[PBEsol] Ti2GaC [R3m], -2% uniaxial strain along [1-100]: volume = 13.2 Å³ per atom
[r2SCAN] Sr3SiO5 [P4/ncc]: volume = 14.5 Å³ per atom; vs lab value: volume = 14.45 Å³/atom (diffraction)
[r2SCAN] SmDy3S6 [P21/m]: volume = 23.4 Å³ per atom
[PET-OMat-S+D3(BJ) (machine-learned potential)] Ta2Cr2O11 [R-3m]: volume = 14.7 Å³ per atom
[Stillinger-Weber (force field)] trigonal Cd3SSe2 [P3m1], +1.2% [0001] uniaxial strain: volume = 26.9 Å³ per atom
[r2SCAN] monoclinic barium azide (Ba(N3)2) [P21/m]: volume = 16.2 Å³ per atom
[r2SCAN] tetragonal PdInSb [P42/mmc]: volume = 22.8 Å³ per atom
[PET-OMat-S+D3(BJ) (machine-learned potential)] tetragonal CsK2RhO2 [I4/mmm], +2% (001) biaxial strain: volume = 24.0 Å³ per atom